## Magnéli phase V6O11
r2SCAN+U results
site magnetic moment (max.): 1.40 μB
μ0M: 0.54 T
lowest energy among non-FM spin configurations, referenced to FM: 5 meV per magnetic atom

## Rb2EuMgSb2 (P-4m2)
r2SCAN+rVV10 results
convex hull distance ΔE_hull: 19 meV per atom
cohesive energy of the solid: 2.73 eV atom⁻¹
mass density: 4.30 g/cm3
SOC-corrected formation energy: -0.819 eV atom⁻¹

## Y2VPt3Ge4 (P-4m2)
DFT (r2SCAN) results
shear modulus μ: 43.0 GPa
elastic modulus (E): 117 GPa
lateral contraction ratio ν: 0.36
mass density: 9.95 g/cm3
bulk modulus under hydrostatic loading: 136 GPa
AU: 0.39

## cubic NaCl(100) on palmierite-type Sr3V2O8(0001)
r2SCAN+rVV10 results
ideal work of separation (W_sep): 0.535 J/m²
minimum distance across the interface d_min: 2.20 angstrom
dipole-induced potential shift at the interface: 1.68 eV

## Tl4GeBr6 (P4/mnc)
r2SCAN+rVV10 results
electron occupation of the 6s subshell per thallium atom: 1.9
DOS-weighted average of E − E_VBM over occupied Tl 6s states: -3.90 eV
electron occupation of the 6p subshell per thallium atom: 0.9
electron occupation of the 4s subshell per germanium atom: 2.0
DOS-weighted average of E − E_VBM over occupied Ge 4s states: -6.02 eV
electron occupation of the 4p subshell per germanium atom: 1.6

## TiRu (P-6m2), spin-unpolarized
DFT (r2SCAN) results
formation energy per atom: 0.02 eV atom⁻¹
lab value: TiRu (Pm-3m): formation enthalpy -154 kJ/mol (calorimetry)

## elemental iron (R-3m)
DFT (r2SCAN) results
electron occupation of the 3d subshell per iron atom: 6.7
iron 3d band centre (filled states only, Fermi level at zero): -2.74 eV

## cubic MgAl2O4(111) on hexagonal MoSe2(0001)
r2SCAN+rVV10 results
ideal work of separation (W_sep): 0.76 J/m²
minimum distance across the interface d_min: 2.43 angstrom
dipole-induced potential shift at the interface: -0.52 eV

## Ag2Au4In (I4/mmm)
DFT (r2SCAN) results
average interband ε₂ between 800 and 2500 nm: 35

## Sr2Au2Ga3 (C2/m)
DFT (r2SCAN) results
Drude plasma frequency: 3.78 eV
rms Fermi velocity ⟨v_F²⟩^(1/2): 6.45 ×10⁵ m/s
bulk resistivity × electron mean free path: 24.0 ×10⁻¹⁶ Ω m²
minimum unscreened plasma frequency: 2.18 eV
maximum Drude plasma frequency: 4.76 eV
product of resistivity and electron mean free path along the most favourable axis: 17.1 ×10⁻¹⁶ Ω m²

## Ti5AgZn6 (Immm)
DFT (r2SCAN) results
volume per atom: 15.4 A^3/atom

## Sc5Ag (Cm)
DFT (r2SCAN) results
Drude plasma frequency: 1.50 eV
rms Fermi velocity ⟨v_F²⟩^(1/2): 1.73 ×10⁵ m/s
minimum unscreened plasma frequency: 0.72 eV
maximum Drude plasma frequency: 2.32 eV